Simulation summary

Compound; Space group; System; Theory; Remark; Volume per atom [Å^3/atom]; measured
triclinic AgInSeSnTe3; P1, #1; -; HSE06 hybrid DFT; -; 33.8; -
rhombohedral As2CaTi; R-3m, #166; -; r2SCAN meta-GGA; -; 21.2; -
orthorhombic CoCuPtTi; Pmmm, #47; pressurized to 6 GPa; HSE06 hybrid DFT; -; 12.5; -
monoclinic S7SeTi2Zr2; Cm, #8; pressurized to 4 GPa; MACE-MPA-0 (machine-learned potential); -; 20.7; -
orthorhombic CrNiW; Imma, #74; -; r2SCAN meta-GGA; -; 12.4; -
monoclinic C2H12Ga2N2; P2_1/c, #14; pressurized to 2 GPa; rVV10; -; 8.4; -
orthorhombic chromium nitride (CrN); Cmcm, #63; -; r2SCAN meta-GGA; -; 8.8; CrN (Fm-3m): volume 8.92 Å³/atom (diffraction)
monoclinic C13H9F4I2NOS; P2_1, #4; -; r²SCAN+rVV10; -; 12.8; -
rhombohedral CoGe4Ni; R-3m, #166; pressurized to 7.5 GPa; HSE06 hybrid DFT; -; 14.0; -
TlCu3SeS; C2/m; -; r2SCAN meta-GGA; -; 18.9; -
orthorhombic PbS2Sn; Pmc2_1, #26; -; r²SCAN+rVV10; -; 25.2; -
monoclinic Cl5Cs2Tl3; C2/m, #12; -; DFT (PBEsol); -; 35.6; -
tetragonal Al3Ir; P4_2/mnm, #136; -; r2SCAN meta-GGA; -; 17.1; -
rhombohedral AuCuSr2; R3m, #160; -; MACE-MPA-0 (machine-learned potential); -; 34.5; -
tetragonal Mo3Nb4Ru; P4/mmm, #123; -; AM05; -; 16.0; -
VW2Ir9; P4/mmm; -; r2SCAN meta-GGA; -; 14.3; -
orthorhombic Rh5W3; Amm2, #38; -; r2SCAN meta-GGA; -; 14.3; -
tetragonal Rh2Si2Y; I4/mmm, #139; -; r2SCAN meta-GGA; -; 16.2; -
monoclinic sulfur (S); C2/c, #15; pressurized to 3 GPa; HSE06+D3; -; 21.6; S (C2/c) at ambient pressure: volume 24.55 Å³/atom (163 K, diffraction)
KRb3Ge2As4; Cm; -; PET-MAD-S 1.6 (machine-learned potential); -; 33.2; -
bütschliite C2CaK2O6; -; geometry: r2SCAN; AFQMC; in a supercell of 11 atoms, carried to the infinite crystal by the RPA; 13.6; volume 13.80 Å³/atom (diffraction)
PtZn8; I4/mmm; +2% biaxial strain in the (001) plane; r2SCAN meta-GGA; -; 14.2; -
LuNi4As2; P42/mnm; -; r2SCAN meta-GGA; -; 13.5; -
bixbyite-type thulium(III) sulfide; -; -; MS2; -; 24.1; volume 24.35 Å³/atom (diffraction)
hexagonal lanthanum oxide; -; -1.5% [11-20] uniaxial strain; PET-OMAD-S (machine-learned potential); doubtful: it relaxed to a cell whose proportions differ from the given one's by over 8%; 15.8; unstrained La2O3 (Ia-3): volume 18.62 Å³/atom (diffraction)
monoclinic Bi3Pd5Sc2; Pm, #6; -; r²SCAN+rVV10; -; 20.8; -
trigonal Hg4PbS4Sn3; P3m1, #156; -; HSE12s; doubtful: it relaxed to a cell whose proportions differ from the given one's by over 8%; 28.6; -
trigonal Ba3IrNiO9Ru; P-3m1, #164; -; r²SCAN+U; -; 13.6; -
PtPd; P-6m2; -; PET-OMat-S (machine-learned potential); -; 15.5; -
Co4In3Sn; R-3m; -; r2SCAN meta-GGA; -; 15.0; -
triclinic H6K2O6Os; P-1, #2; -; r2SCAN meta-GGA; -; 10.0; -
orthorhombic Au2K2Te4Zr; C222, #21; -; DFT (PBEsol); -; 31.2; -